CsLiIrF6 (P312) was studied in r²SCAN, where its nearest-neighbour bond length d(Ir–F) equals 1.95 angstrom, its nearest-neighbour bond length d(Li–F) equals 2.05 angstrom and its nearest-neighbour bond length d(Cs–F) equals 2.96 angstrom.
Within r²SCAN, CeZnIn (P63/mmc) is found to have a logarithmic volume derivative of the magnetic moment of -0.11 and a bulk modulus of elasticity of 52.9 GPa.
Within r²SCAN, Ba4Ag3Au (Pm) is found to have a ρλ figure of merit along the worst transport axis of 33.8 ×10⁻¹⁶ Ω m².
Within HSE, FeSc3C4(010) surface (Immm) (4.3 Å thin film) (remark: doubtful: it includes the strain energy of another functional's geometry) is found to have a surface energy γ of 2.47 J m⁻².
Within r2SCAN + spin-orbit coupling, mobile electrons in TlK (P63/mmc) (remark: The undoped crystal's own electrons and holes change the coefficient by 10 μV/K or more up to 10¹⁹ per cm³ at 300 K, up to 10²⁰ at 600 K and up to 10²⁰ at 900 K, and the second set's often at heavier doping and lower temperature too. Those values, of which some even have their sign reversed, hang on the overlap, and on giving electrons and holes the same relaxation time. r2SCAN can close a real gap) is found to have a Seebeck coefficient S at T = 600 K and doping concentration 1e+18 cm⁻³ of 9 μV/K, a Seebeck coefficient S at T = 600 K and doping concentration 1e+20 cm⁻³ of -89 μV/K and a Seebeck coefficient S at T = 600 K and doping concentration 1e+21 cm⁻³ of -102 μV/K.
Within r²SCAN, the 119Sn Mössbauer effect in SnSc2Se4 (Cmcm) is found to have a Sn isomer shift δ (vs. CaSnO3 or SnO2) of 3.81 mm/s, a Sn quadrupole splitting of -1.77 mm/s, a V_zz(Sn) of 21.3 ×10²¹ V/m² and a Sn quadrupolar asymmetry parameter η_Q of 0.19.
NiYC2 (Amm2) was studied in r²SCAN, where its cell parameter along the c axis equals 5.981 angstrom. Experimentally, it has a = 3.572, b = 4.507, c = 6.032 Å (single crystal, 320 K, single-crystal X-ray diffraction, on the paper's own axes).
Within r²SCAN, RuCa6O8 (Fm-3m) is found to have a V/N of 14.0 Å³/atom.